{"formula": "Al3AgGd2", "sg": "R-3m", "xc": "r²SCAN", "gadolinium 5d density of states at the Fermi energy per eV per gadolinium atom": 0.81, "gadolinium 4f density of states at the Fermi energy per eV per gadolinium atom": 0.036, "silver 4d density of states at the Fermi energy per eV per silver atom": 0.069, "aluminum 3p density of states at the Fermi energy per eV per aluminum atom": 0.25}
{"formula": "In2Ag2GeSe6", "sg": "Cc", "case": "r2SCAN+rVV10 optimized structure", "observed": "band gap = 1.55 eV (300 K, optical absorption edge)", "xc": "r²SCAN0", "theoretical E_g [eV]": 2.25}
{"formula": "Ga3Fe", "sg": "P42/mnm", "case": "T/K = 600", "xc": "r²SCAN", "phonon frequency at which cumulative κ_lat reaches 50% of the total [1/cm]": 51, "phonon frequency at which cumulative κ_lat reaches 90% of the total [1/cm]": 174}
{"formula": "(10-10) Al2MoTi3 surface", "sg": "P-3m1", "case": "7.7 Å thin film", "xc": "GGA-PBEsol", "surface formation energy [J/m2]": 2.43}
{"formula": "C2/c Cu6Sn5 (110) on I-4 Zr3Te (100)", "xc": "r²SCAN+rVV10", "W_sep [J/m2]": 2.36, "shortest nearest-neighbor distance across the interface [Å]": 2.61, "Φ(film) − Φ(substrate) [eV]": 1.19}
{"formula": "(C4H10O2N)Cl·H2O", "sg": "P1", "observed": "volume = 9.24 Å³/atom (110 K, diffraction)", "xc": "r²SCAN+rVV10", "volume [Å³/atom]": 8.7}
{"formula": "AuPdYbSi2", "sg": "I-4m2", "xc": "r²SCAN", "width of the photon-energy range with hyperbolic dispersion [eV]": 0.00, "average imaginary part of the interband relative permittivity (800–2500 nm)": 37}
{"formula": "AlCaFrF6", "sg": "Imma", "xc": "r²SCAN", "closest Al–F contact distance [Å]": 1.80, "closest Ca–F contact distance [Å]": 2.21, "closest Fr–F contact distance [Å]": 3.07}
{"formula": "ZrAgAu", "sg": "Imm2", "xc": "r²SCAN", "reflectivity at 450 nm [%]": 50, "reflectivity at 550 nm [%]": 55, "reflectivity at 633 nm [%]": 53, "reflectivity at 650 nm [%]": 53}
{"formula": "K2CN2", "sg": "C2/m", "case": "(001) surface", "xc": "r²SCAN+rVV10", "surface formation energy [J/m2]": 0.34}
{"formula": "Sr2MnPt3Ga4", "sg": "P-4m2", "xc": "r²SCAN", "plasma frequency [eV]": 3.14, "Fermi-surface rms average of v_F [×10⁵ m/s]": 3.90, "ρλ [×10⁻¹⁶ Ω m²]": 20.4, "minimum unscreened plasma frequency [eV]": 2.32, "plasma frequency along the direction where it is highest [eV]": 3.48, "ρλ product along the best axis [×10⁻¹⁶ Ω m²]": 16.4}
{"formula": "FeLu", "sg": "Cmcm", "xc": "r²SCAN", "modulus of elasticity in shear [GPa]": 34, "E [GPa]": 87}
{"formula": "NiPt", "sg": "P-1", "xc": "r²SCAN", "Ni spin moment magnitude (with SOC) [μ_B]": 0.95, "Pt spin moment magnitude (with SOC) [μ_B]": 0.33, "total spin moment (SOC included) [μB per formula unit]": 1.20}
{"formula": "amorphous indium tin hafnium oxide (In0.76Sn0.17Hf0.07O1.62)", "xc": "r²SCAN+rVV10", "remark": "a learned potential made the glass; this method failed its lab check; its conductivities tend to be low", "κ_AF at 300 K [W/(m·K)]": 0.783, "thermal diffusivity a (T = 300 K) [mm²/s]": 0.319}
{"formula": "Ga2Cr3V3", "sg": "R32", "xc": "r²SCAN", "local magnetic moment on V [μ_B]": -1.74, "local magnetic moment on Cr [μ_B]": 2.47, "local magnetic moment on Ga [μ_B]": -0.05}
{"formula": "NbCdO3F", "sg": "P21/m", "xc": "r²SCAN", "V_zz at the F nucleus [×10²¹ V/m²]": -5.81, "asymmetry parameter of the electric field gradient at F": 0.64}